First-principles data

With r²SCAN, we obtain for the (001) surface plane of orthorhombic Ag3 Hf1 in Pmmn, #59 a surface energy of 1.4 J/m².
Calculations on La5Au2Sn in I4/mcm with r²SCAN yield an electrons per atom (filled shells, La 5d) of 2.2, a band centre from the Fermi level (filled shells, La 5d) of -1.65 eV, an electrons per atom (filled shells, La 4f) of 0.1, a band centre from the Fermi level (filled shells, La 4f) of -1.42 eV, an electrons per atom (filled shells, Au 5d) of 9.5 and a band centre from the Fermi level (filled shells, Au 5d) of -5.01 eV.
With r2SCAN+U, we obtain for Mg2Co3O8 in P-1 a highest phonon frequency of 752 cm-1, a highest longitudinal phonon frequency at gamma of 734 cm-1, a mean phonon frequency of 435 cm-1, a Debye temperature of the mean phonon frequency of 834 K, a widest phonon gap of 0 cm-1 and a zero point energy of 80.9 meV/atom.
With r²SCAN, we obtain for cubic Cs2 F6 Sc1 Tl1 in Fm-3m, #225 a nearest neighbours (Sc–F) of 2.02 Å, a nearest neighbours (Tl–F) of 2.67 Å and a nearest neighbours (Cs–F) of 3.33 Å.
With r²SCAN, we obtain for Ti2Ga on AlGaN2(10-10) an interface energy of -0.08 J/m².
Calculations on Pd7Te in Fm-3m with r²SCAN yield a reflectance (450 nm) of 57 %, a reflectance (550 nm) of 66 %, a reflectance (633 nm) of 66 % and a reflectance (650 nm) of 66 %.
With r2SCAN+U, we obtain for HgMn3O7 in R-3 a hole mass (in the ab plane) of 8.4 m_e and a hole mass (along c) of 17 m_e.
With r²SCAN, we obtain for rhombohedral As1 Mg1 Ni1 in R-3m, #166 an interband ε2 (3 eV) of 10 and an interband ε2 (5 eV) of 8.8.
Calculations on cubic In1 Ti6 Zn1 in Pm-3, #200 with r²SCAN yield a nearest neighbours (Ti–Ti) of 2.52 Å, a nearest neighbours (Ti–Zn) of 2.87 Å and a nearest neighbours (Ti–In) of 2.89 Å.
With r²SCAN, we obtain for rhombohedral Au1 Mg2 Pd4 Te1 in R-3m, #166 (remark: elastically unstable) an elastic constant (C11) of 171 GPa, an elastic constant (C12) of 108 GPa, an elastic constant (C13) of 87.8 GPa, an elastic constant (C33) of 184 GPa, an elastic constant (C44) of 13.0 GPa and an elastic constant (C14) of -23.9 GPa.
With r2SCAN with spin–orbit coupling, we obtain for monoclinic Cl1 I2 Y2 in C2/m, #12 a valence spin splitting of 0.00 meV, a valence spin splitting coefficient α of 0.00 eV Å, a conduction spin splitting of 0.00 meV and a conduction spin splitting coefficient α of 0.00 eV Å.
With r²SCAN, we obtain for rhombohedral Sc2 Se1 Te1 in R-3m, #166 an elastic constant (C11) of 120 GPa, an elastic constant (C12) of 52.4 GPa, an elastic constant (C13) of 54.1 GPa, an elastic constant (C33) of 126 GPa, an elastic constant (C44) of 56.6 GPa and an elastic constant (C14) of 24.6 GPa.
Calculations on the Fe_{i} defect in polar orthorhombic HfO2 in Pca21, #29 with r2SCAN with HSE06 band edges (remark: further charges may be stable) yield an emission width at 300 K (electron capture at charge +3) of 0.62 eV.
With r2SCAN+U, we obtain for Pu2HCl8 in P-1 a nearest neighbours (H–Cl) of 1.55 Å and a nearest neighbours (Pu–Cl) of 2.69 Å.
Calculations on tetragonal F8 Rb3 Zr1 in I-42m, #121 with r²SCAN yield a mean field temperature of 267 K, a Curie Weiss temperature of 267 K and a magnon bandwidth of 1090 meV.
With r2SCAN+rVV10, we obtain for rhombohedral Br6 Ca2 K1 Na1 in R3, #146 a nearest neighbours (Ca–Br) of 2.85 Å, a nearest neighbours (Na–Br) of 2.97 Å and a nearest neighbours (K–Br) of 3.15 Å.
Calculations on trigonal Ni2 P2 Zr1 in P-3m1, #164 with PET-OMat-S (machine-learned potential) yield a volume of 14 Å³ per atom.
With r²SCAN, we obtain for tetragonal Cd1 Ru4 Y6 Zn1 in P4/mmm, #123 (uniaxially strained by -2.25% along [001]) a volume of 21 Å³ per atom.
Calculations on CaSn2Se3 in Immm with r2SCAN with spin–orbit coupling (remark: The undoped crystal's own electrons and holes change the coefficient by 10 μV/K or more up to 10¹⁹ per cm³ at 900 K, and the second set's often at heavier doping and lower temperature too. Those values hang on the gap, and on giving electrons and holes the same relaxation time. r2SCAN usually makes a gap too narrow. HSE06 gives these bands a gap of 0.72 eV) yield a undoped conductivity over relaxation time (a, 300 K) of 1.7e-05 ×10¹⁸ per Ω m s, a undoped conductivity over relaxation time (a, 600 K) of 0.013 ×10¹⁸ per Ω m s, a undoped conductivity over relaxation time (a, 900 K) of 0.17 ×10¹⁸ per Ω m s, a undoped conductivity over relaxation time (b, 300 K) of 7.7e-05 ×10¹⁸ per Ω m s, a undoped conductivity over relaxation time (b, 600 K) of 0.052 ×10¹⁸ per Ω m s and a undoped conductivity over relaxation time (b, 900 K) of 0.62 ×10¹⁸ per Ω m s.
With r²SCAN, we obtain for Sr2Sc2O5 in P4/mmm (remark: has imaginary modes; without LO-TO splitting) a highest zone-center phonon of 777 cm⁻¹.
With r2SCAN+U, we obtain for rhombohedral B6 Cr1 In1 O18 Sr6 in R-3, #148 a highest phonon frequency of 1360 cm-1, a highest longitudinal phonon frequency at gamma of 1344 cm-1, a mean phonon frequency of 479 cm-1, a Debye temperature of the mean phonon frequency of 918 K, a widest phonon gap of 253 cm-1 and a zero point energy of 89.0 meV/atom.
With r²SCAN, we obtain for A15 Nb3Sn in Pm-3n (remark: In frozen waves, with the same functional and other k-points, the mode nearest to the one at 165 cm⁻¹ lies at 152, so that frequency is doubtful) a highest mode slope of 2.6 cm-1/GPa, a highest mode Gruneisen parameter of 2.17, a least Gruneisen parameter of modes from 50 cm-1 of -0.4 and a bulk modulus of 170 GPa. Measurements on it find a bulk modulus of 165 GPa (A15, 35 K, adiabatic).
With r²SCAN, we obtain for orthorhombic Ag2 Ge1 S3 in Cmc21, #36 a volume of 22 Å³ per atom. In experiments on Ag2 Ge1 S3 (Cmc21), the volume is 22.06 Å³/atom (diffraction).
Calculations on TlAgCa2Cl6 in R3 with r2SCAN+rVV10 yield an energy above hull of 46 meV/atom, a cohesive energy of 3.81 eV/atom, a density of 3.68 g/cm³ and a formation energy with spin-orbit coupling of -2.007 eV/atom.
Calculations on the Si_{Al}-V_{O} complex in sapphire (Al2O3) with HSE (remark: Si_Al–v_O can rearrange into a lower defect) yield a metastable transition level above valence band (+1/0) of 6.50 eV, a metastable transition level below conduction band (+1/0) of 1.61 eV, a metastable transition level above valence band (0/-1) of 6.07 eV and a metastable transition level below conduction band (0/-1) of 2.03 eV.
Calculations on rhombohedral F6 Na3 Tl1 in R3, #146 (gap: G0W0) with the Bethe-Salpeter equation (on r2SCAN's bands) yield a binding energy of the lowest singlet exciton by the Bethe-Salpeter equation of 2.104 eV, a height of the first bright exciton above the lowest singlet of 280 meV, a separation of the lowest singlet from the first that isn't dark of 0.000 meV, a total oscillator strength of the first bright exciton of 0.46 per nm³, a best-polarised oscillator strength of the first bright exciton of 1.4 per nm³ and a height of the lowest singlet exciton above the lowest triplet of 1113.0 meV.
With r²SCAN, we obtain for rhombohedral In2 Sc1 Y4 in R-3m, #166 an interband ε2 (3 eV) of 11 and an interband ε2 (5 eV) of 5.9.
With DD-RSH-CAM, we obtain for Ga2Al2PAs3 in Amm2 a calculated widest gap near the Fermi level of 2.078 eV and a calculated gap between filled and empty levels of 2.078 eV.
Calculations on Heusler CeAu2In with r²SCAN yield a colour CIELAB (L*) of 79, a colour CIELAB (a*) of -3, a colour CIELAB (b*) of 13 and a colour CIELAB (C*) of 14.
Calculations on cubic Ca6 O8 Pd1 in Fm-3m, #225 with r²SCAN yield a distance to the next valence band of 0.00 eV.
Calculations on amorphous Ge29As5Se66 with r²SCAN (remark: a learned potential made the glass) yield a static dielectric constant of 8.56.
With r²SCAN, we obtain for Pt2IBr3 in P1 (-3% biaxial strain in the (001) plane) an energy relative to the unstrained cell of 3.427 meV/atom and a mean in-plane stress, positive in tension of -0.621 GPa.